Computed values

PBE0@PBE gives sinoite (Si2N2O) (+3% uniaxial strain parallel to [010]) a computed band gap of 7.18 eV.
PBEsol predicts that trigonal Zn2CaP2 (space group P-3m1, #164) (under 20 GPa pressure) has a computed smallest direct gap of 1.385 eV.
phonons alone in r2SCAN, at 300 K predicts that hexagonal Ga2Ni3Ca (space group P6/mmm, #191) has a mean free path of electrons at 300 K in r2SCAN of 13.3 nm.
r2SCAN+rVV10 predicts that CaPtBi (space group Pnma) has a share of sunlight that a flat surface absorbs of 51 % and a ratio of the second-greatest to the greatest of the three principal plasma energies of 0.80.
r2SCAN predicts that tetragonal Rh2HoSi2 (space group I4/mmm, #139) (remark: 4f moments left out) has a magnetic moment of 0.00 μB/atom.
r2SCAN gives nickeline (NiAs) (space group P63/mmc) a density of 7.87 g/cm³, a cohesive energy of 4.05 eV/atom and a states at Fermi level of 0.46 per eV per atom. When NiAs (P63/mmc) is measured, the density is 7.57 g/cm³ (hexagonal).
PBEsol gives calcite-type MgCO3 (remark: without LO-TO splitting) a highest zone-center phonon of 1449 cm-1. In experiments on it, the highest zone-centre phonon is 1446 cm⁻¹ (single crystal, Raman).
r2SCAN+D3(BJ) predicts that HgZnAsI (space group P3m1) has a volume of 29.1 Å³/atom.
PBEsol+DMFT at 600 K predicts that Ba4FeO5 (space group Pmmm) (double counting: following, kelvin: 600) has a magnetic ions' share of the states at the poorer edge of the gap by DMFT, taken as 0 if there is no gap or a wide band sets it of 41 %.
r2SCAN+rVV10 gives rhombohedral Sn3SrS4 (space group R3m, #160) an electron effective mass of 0.65 m_e.
r2SCAN gives triclinic Na2SrC2O6 (space group P1, #1) an electronic permittivity of 2.37, a lowest optical vibration of 67 cm⁻¹, a highest vibration at Γ, with the longitudinal shift of 1577 cm⁻¹ and a polar coupling factor 1/ε∞ − 1/ε0 of 0.276.
HSE06@PBE gives tetragonal GaInCdTe4 (space group I-4, #82) a computed band gap of 1.62 eV.
r2SCAN gives Ti2WC2N (space group P-3m1) a computed band gap of 0.00 eV.
PBE gives orthorhombic ZrI2Cl2 (space group Cmmm, #65) a formation energy of -1.34 eV/atom.
HSE06 gives a sheet of TiSe2 an electron affinity of 5.27 eV.
LAK predicts that cubic KI (space group Fm-3m, #225) has a volume of 43.9 Å³/atom. Measurements on it find a volume of 44.09 Å³/atom (diffraction).
PBE gives Al Σ5(210) with two Cu a boundary energy of -0.007 J/m², a segregation energy of -0.619 eV per solute, a segregation energy of the least bound solute of -0.635 eV and a boundary expansion of 0.952 Å.
HSE06 gives chalcopyrite ZnGeAs2 a computed least direct gap of 0.98 eV, a density of 5.25 g/cm³ and an energy above competing phases of -55 meV/atom. In experiments on it, the band gap is 1.15 eV and the density is 5.32 g/cm³ (chalcopyrite).
PBEsol predicts that tetragonal GaInAg2 (space group P4/mmm, #123) (cell parameters taken from Ag2InSn) has a density of states within about 0.2 eV of the Fermi level of 0.359 states/eV per atom, a mean Fermi velocity of 11.28 10⁵ m/s, a Drude plasma energy (mean over directions) of 8.435 eV, a Drude plasma energy (in the basal plane) of 8.587 eV, a Drude plasma energy (along c) of 8.123 eV and a resistivity times mean free path, ρλ (mean over directions) of 8.656 10⁻¹⁶ Ω m².
PBE+D3(BJ) gives a sheet of trigonal TiSSe (space group P3m1, #156) (3 layers thick) a cleavage energy of 0.55 J/m2.
PBEsol gives rhombohedral YSi2 (space group R-3m, #166) (cell parameters taken from CaSi2) a mean distance to the nearest neighbour of 2.631 Å and a mean distance from the Y site to its 8 nearest neighbours of 3.061 Å.
CHGNet 0.3.0 (machine-learned potential) gives CuAu-ordered GaAlAs2 (space group P-4m2) a volume of 23.7 Å³/atom.
PET-MAD-S 1.6+D3(BJ) (machine-learned potential) predicts that a sheet of 3R-WS2 (space group R3m, #160) (3 layers thick) has a cleavage energy of 0.54 J/m2.
r2SCAN+rVV10, for the best-conducting or the mean polarisation gives LiMg2In2 (space group R-3m) an energy of the lowest plasmon for the best-conducting or the mean polarisation of 11.25 eV.
r2SCAN gives tetragonal AcLi2RbF6 (space group P4/mmm, #123) a static dielectric constant of 13.4.
the learned potential PET-MAD, at its own relaxed structure and not DFT's predicts that tetragonal TiZrSi (space group I4/mmm, #139) has a volume, as a learned potential alone relaxes it of 17.75 Å³ per atom, a formation energy, as a learned potential alone relaxes it of -0.816 eV per atom and an energy above rivals, as a learned potential alone relaxes it of 19 meV per atom.
r2SCAN gives orthorhombic EuLiBr3 (space group Pnma, #62) (remark: the magnetic order is undecided) a magnetic moment of 1.40 μB/atom.
PBE gives hexagonal TaHfN2 (space group P-6m2, #187) a formation energy of -1.38 eV/atom.
PBEsol+DMFT at 600 K gives rhombohedral Mn2BiLaO6 (space group R32, #155) (double counting: following, kelvin: 600) a magnetic ions' share of the states at the poorer edge of the gap by DMFT, taken as 0 if there is no gap or a wide band sets it of 0.0 % and a mean lasting moment of the Mn atoms by DMFT of 3.9 μB.
HSE06 predicts that rhombohedral TlNaSe2 (space group R-3m, #166) has a computed least direct gap of 0.91 eV.
r2SCAN+rVV10 predicts that α-quartz-type BeF2 has a static dielectric constant of 3.5.
HSE06 gives delafossite RhCuO2 a formation energy of -0.82 eV/atom.